DFT results

- alpha-La2S3: r2SCAN+rVV10 E_f -2.54 eV atom⁻¹ [experiment: formation enthalpy -1184 kJ/mol]
- BaCuSi (P63/mmc): DFT (r2SCAN) ρ 5.04 g/cm3, E_coh per atom 3.84 eV atom⁻¹, N(E_F) 0.66 per eV per atom
- PdPb2 (#164): DFT (r2SCAN) ρ 11.35 g/cm3, formation energy ΔE_cp relative to the most competing phases 66 meV per atom, E_coh per atom 3.40 eV atom⁻¹, N(E_F) 0.44 per eV per atom
- CaCoIr2B2 (Cmmm): DFT (r2SCAN) largest local moment 0.68 μ_B, μ_0M_s 0.00 T, absolute DOS spin polarization at E_F 0.0 %, min(E_non-FM) − E_FM -15 meV per magnetic atom
- hexagonal-diamond Ge (P63/mmc), -2.4% biaxial strain in the (10-10) plane: DFT (LDA) calculated bandgap 0.00 eV
- CaY2H4O2 (Imm2): r2SCANh cell volume per atom 12.8 Å³ per atom
- CaAlSi (P63/mmc): r2SCAN+rVV10 E_f -0.43 eV atom⁻¹
- Sr2FeAlO6 (#225): r2SCAN+U E_f -2.58 eV atom⁻¹
- CuGa5Te8 (P-42m): r2SCAN+rVV10 E_f -0.36 eV atom⁻¹
- Mo3+-activated K2NaAlBr6: our DFT code and PySCF (periodic CASCI) ²E doublet excited-state energy 1.149 eV, Stokes shift of the ⁴T_2 band 0.481 eV, luminescence energy 1.149 eV
- H in Mo (c_Sc = 150 ppm, T = 95 °C): PBE with harmonic solubility and trapping log₁₀[K_S,app/(mol m⁻³ Pa^−½)] -7.99
- LiNi2Ga3 (#164): PBEsol, Reuss's bound at 300 K PBEsol-calculated K_Reuss at 300 K 114 GPa